compound, source, cell volume V [Å³]
"TaSe2 (CdCl2 type, R-3m, hexagonal axes, 9 atoms per cell, X-ray powder diffraction)", measured, 196.4
"Ca3SiO5 (R3m, hexagonal axes, Z = 9, pseudo-rhombohedral, hexagonal cell)", measured, 1061
"Mn9Nb2Ge8 (Pnma, 76 atoms per cell, diffraction)", measured, 1102
"CeCuGe (P63/mmc, Z = 2, 15 K, neutron powder diffraction)", measured, 126.1
"MnAg3I6O18 (P-1, Z = 1, 293 K, diffraction)", measured, 416.5
"GaAl11O17 (β-alumina, P63/mmc, 58 atoms per cell, single crystal, ion-exchanged from Na β-alumina with about 25% excess soda, X-ray diffraction)", measured, 617
"Co2Sn3Te3 (R-3, hexagonal axes, Z = 12, 295 K, synchrotron powder XRD)", measured, 2278
"TiCr2 (C15, Fd-3m, Z = 8)", measured, 333.1
"Cu3AsS4 (Pmn21, 16 atoms per cell, diffraction)", measured, 292.3
"Rh3Sc (Cu3Au type, Pm-3m, Z = 1)", measured, 59.32
"C14H12CuN6O2S2 (P-1, Z = 1, 296 K, diffraction)", measured, 435.1
"TmBi2ClO4 (P4/mmm, 8 atoms per cell, diffraction)", measured, 130.3
"H15C6NO (Fdd2, 368 atoms per cell, 293 K, diffraction)", measured, 2976
"Ni3Sb (Pmmn, 8 atoms per cell, diffraction)", measured, 104.1
"C10H8F3N2V (I222, Z = 2, 150 K, diffraction)", measured, 462.5
"Fe7W6 (μ, R-3m, hexagonal axes, Z = 3)", measured, 505.8
"LiVCuO4 (Imma, Z = 4, diffraction)", measured, 288.1
"B13C2 (rhombohedral, R-3m, 45 atoms per cell, hexagonal axes)", measured, 339.4
"VN (Fm-3m, Z = 4, powder X-ray diffraction)", measured, 70.76
"PtS2 (CdI2 type (C6), P-3m1, 3 atoms per cell)", measured, 54.9
"Nb2N (P-31m, 9 atoms per cell)", measured, 119.8
"EuAuIn (Pnma, 12 atoms per cell, single crystal, single-crystal X-ray diffraction)", measured, 300.4
"RbH (Fm-3m, Z = 4, X-ray diffraction)", measured, 220
"Mg41Ce5 (Mg41Ce5 type, tI92, I4/m, Z = 2, X-ray diffraction)", measured, 2278
"Ni31Si12 (hexagonal, P321, 43 atoms per cell, X-ray diffraction)", measured, 473.6
"BH3 (P21/c, 16 atoms per cell, diffraction)", measured, 158.7
"MgPt (FeSi type (B20), P213, 8 atoms per cell)", measured, 115
"Mg2Nd (Cu2Mg type, Fd-3m, Z = 8)", measured, 649.9
"C10H26O6P2Sn (P-1, 45 atoms per cell, 150 K, diffraction)", measured, 425.8
"Cu2HgGeTe4 (stannite, I-42m, 16 atoms per cell, 300 K)", measured, 445.9
"DyAsTe (Pnma, 12 atoms per cell, 153 K)", measured, 296.5
"Rb2NaMnO4 (P21/m, 16 atoms per cell, 293 K, diffraction)", measured, 280.8